DFT results

Compound & Symmetry & Case & Method & Remark & Highest Γ-point phonon frequency [cm⁻¹] & observed \\
\hline
RhTa & Pmma & - & HSE06 & without LO-TO splitting & 198 & - \\
Mn4Zn3GaSi4 & Amm2 & on the lattice of Mn4Zn3GaGe4 & PBEsol & without LO-TO splitting & 345 & - \\
MgF2 & Pbcn & - & r²SCAN & without LO-TO splitting & 525 & MgF2 (P42/mnm): highest zone-centre phonon 515 cm⁻¹ (polarized Raman scattering at room temperature) \\
Sn$_{2}$GeSi$_{5}$ & P3m1 & +1.6% biaxial strain in the (0001) plane & PBEsol & without LO-TO splitting & 445 & - \\
CuLuSe2 & P3m1 & - & r²SCAN & without LO-TO splitting & 229 & - \\
CdZn3Te4 & R3m & +3% uniaxial strain along [11-20] & PBEsol & without LO-TO splitting & 191 & - \\
CaRuO4 & I41/a & +1% biaxial strain in the (001) plane, other dimensions held & r²SCAN & without LO-TO splitting & 829 & - \\
Fe$_{3}$Ta$_{2}$Zr & P4/mmm & - & PBEsol & without LO-TO splitting & 227 & - \\
RuAgO$_{4}$ & I4$_{1}$/a & - & r²SCAN & without LO-TO splitting & 819 & - \\
Al$_{2}$In$_{2}$AsP$_{3}$ & P3m1 & - & PET-OMAD-S (machine-learned potential) & without LO-TO splitting & 424 & - \\
PbTiO$_{3}$ (lead titanate) & P2$_{1}$/m & - & r²SCAN & without LO-TO splitting & 804 & PbTiO3 (tetragonal perovskite, P4mm): highest zone-centre phonon 626.8 cm⁻¹ (ceramic, 300 K, unpolarised Raman) \\
L12-ordered AgCu$_{3}$ & - & - & r²SCAN & without LO-TO splitting & 225 & - \\
In$_{2}$CuSrGe & I4mm & - & PET-MAD-S 1.6 (machine-learned potential) & without LO-TO splitting & 221 & - \\
Ti$_{2}$O(PO$_{4}$)$_{2}$·2H$_{2}$O & P$\bar{1}$ & - & r²SCAN & without LO-TO splitting & 3710 & - \\
GeCO$_{4}$ & I$\bar{4}$ & - & SevenNet-l3i5 (machine-learned potential) & without LO-TO splitting & 944 & - \\
Rb₄TeSeS₄ & Cm & in the unit cell of Cs₄TeSeS₄ & SevenNet-l3i5 (machine-learned potential) & without LO-TO splitting & 347 & - \\
Rh$_{2}$CaO$_{4}$ & Fd$\bar{3}$m & - & r²SCAN & without LO-TO splitting & 623 & - \\
NaYO$_{2}$ (sodium yttrium oxide) & P6$_{3}$/mmc & +2% uniaxial strain along [11-20], other dimensions held & r²SCAN & without LO-TO splitting & 523 & - \\
monoclinic silver carbonate & - & - & CAM-B3LYP & doubtful: it relaxed to a cell whose proportions differ from the given one's by over 8%; without LO-TO splitting & 1564 & - \\
Al$_{8}$NiTi$_{2}$ & P4/mmm & - & HSE06 & without LO-TO splitting & 377 & - \\
MnCuLa$_{2}$O$_{6}$ & C2/m & - & r2SCAN+U & without LO-TO splitting & 646 & - \\
Ga$_{3}$Ir$_{3}$TiHf$_{2}$Mg$_{3}$ & Imm2 & - & PBEsol & without LO-TO splitting & 358 & - \\
ZnKAs & P6$_{3}$/mmc & - & r2SCAN+rVV10 & without LO-TO splitting & 245 & - \\
Al4N2PAs & I-42m & - & PBEsol & without LO-TO splitting & 543 & - \\
SnU & R$\bar{3}$m & +1.6% uniaxial strain along [0001] & PBEsol & without LO-TO splitting & 142 & - \\
Ta2AuSi & P4/mmm & - & PBEsol & without LO-TO splitting & 380 & - \\
ullmannite-type IrBiSe & - & - & r²SCAN & without LO-TO splitting & 213 & - \\
Hf$_{3}$TeSe$_{5}$ & P31m & - & HSE06+D3(BJ) & without LO-TO splitting & 228 & - \\
BaLa3Te4 & Cmmm & - & PET-MAD-S 1.6 (machine-learned potential) & without LO-TO splitting & 142 & - \\
AgB$_{2}$PO$_{6}$ & C2/c & - & r2SCAN+rVV10 & without LO-TO splitting & 1383 & - \\
B7P3As2Sb2 & R3m & - & r²SCAN & without LO-TO splitting & 796 & - \\
beta-copper(II) orthovanadate & - & - & r²SCAN & without LO-TO splitting & 896 & - \\